Compound & Symmetry & System & observed & Theory & Remark & Result \\
\hline
MgSc$_{2}$TaN$_{4}$ & P2/m & - & - & r2SCAN & - & Fermi-level DOS projected onto Sc 3d orbitals (per eV per Sc atom) 0.21; Fermi-level DOS projected onto Ta 5d orbitals (per eV per Ta atom) 0.49; Fermi-level DOS projected onto N 2p orbitals (per eV per N atom) 0.061 \\
KYCl4 & P2/c & - & - & r2SCAN+rVV10 shifted to the HSE06 gap & - & optical absorption edge at 1 μm⁻¹ (direct transitions only) 6.33 eV; theoretical absorption onset relative to the band gap 0.15 eV; optical absorption edge at 10 μm⁻¹ (direct transitions only) 6.45 eV; α at 589 nm (direct transitions only) 0.00 per μm; photovoltaic efficiency limit of a 0.5 μm film from direct optical transitions 0.0 % \\
kotoite-type cadmium orthoborate & - & - & - & r2SCAN & - & second-order elastic constant C$_{11}$ 216 GPa; second-order elastic constant C$_{12}$ 102 GPa; second-order elastic constant C$_{13}$ 98.5 GPa; second-order elastic constant C$_{22}$ 181 GPa; second-order elastic constant C$_{23}$ 78.2 GPa; second-order elastic constant C$_{33}$ 202 GPa \\
monolayer PtTe$_{2}$ supported on VSe$_{2}$ & - & - & - & r2SCAN+rVV10 with HSE06 band edges & this method failed a lab check: a barrier's change between two contacts, against spectra & n-type barrier height 0.812 eV; p-type barrier height -0.161 eV \\
Fe$_{3}$GaSi$_{2}$ & P-3m1 & - & - & r2SCAN & - & cell volume per atom 10.6 Å^3/atom \\
TiMo3 & Fm-3m & - & - & BEEF-vdW & - & cell volume per atom 15.8 Å^3/atom \\
Al$_{8}$N$_{4}$AsP$_{3}$ & Cm & +2.25% strain along the [010] axis, no transverse cell relaxation & - & HSE06 & - & theoretical electronic band gap 0.82 eV \\
Ti$_{5}$Ir$_{4}$Al & P4/mmm & - & - & PBEsol & - & E$_{f}$ -0.71 eV/atom \\
Rb2ZrTe3 & P21/c & - & - & r2SCAN+rVV10 & - & electron DOS mass m$_{de}$ 1.1 m_0; effective density of states at the conduction band edge at room temperature 3.1e+19 cm⁻³; energy separation to the next conduction band 0.02 eV; m$_{h}$* 0.99 m_0; density of states effective mass of holes 4.1 m_0; effective density of states in the valence band at room temperature 2.1e+20 cm⁻³ \\
SnAsTe$_{3}$ & P2$_{1}$/m & - & - & PBEsol & - & cell volume per atom 30.0 Å^3/atom \\
RbMgNpTe$_{3}$ & Cmcm & - & - & r2SCAN+rVV10 & - & electron effective mass m$_{e}$* along the c direction 2.5 m_0; electron effective mass along [100] 2.5 m_0; electron effective mass along b 22 m_0 \\
PdAuCuSn$_{2}$ & P3m1 & - & - & HSE06 & - & lowest q = 0 optical phonon frequency ν$_{opt}$ (minus sign if imaginary) 42.80 cm^-1 \\
Zn2NiSeO6 & C2/c & - & - & r2SCAN+U & - & one-dimensional rms displacement of Zn atoms at 0 K 0.041 Å; one-dimensional rms displacement of Ni atoms at 0 K 0.038 Å; one-dimensional rms displacement of Se atoms at 0 K 0.031 Å; one-dimensional rms displacement of O atoms at 0 K 0.053 Å \\
Ca$_{6}$In$_{5}$Bi & Cmmm & - & - & r2SCAN & - & electric field gradient V$_{zz}$ at Bi 28.4 ×10²¹ V/m²; EFG asymmetry parameter η at the Bi site 0.18; magnitude of C$_{Q}$(Bi) 290 MHz; highest NQR transition frequency for Bi 48.2 MHz \\
tetragonal BiCoO3 & P4mm & - & band gap = 1.7 eV (tetragonal perovskite, powder, soft X-ray emission and absorption) & HSE06 & - & theoretical electronic band gap 2.87 eV \\
Cs$_{2}$I$_{6}$U & Fm$\bar{3}$m, No. 225 & - & - & PBEsol+SOC & - & magnetization M 0.18 Bohr magnetons per atom \\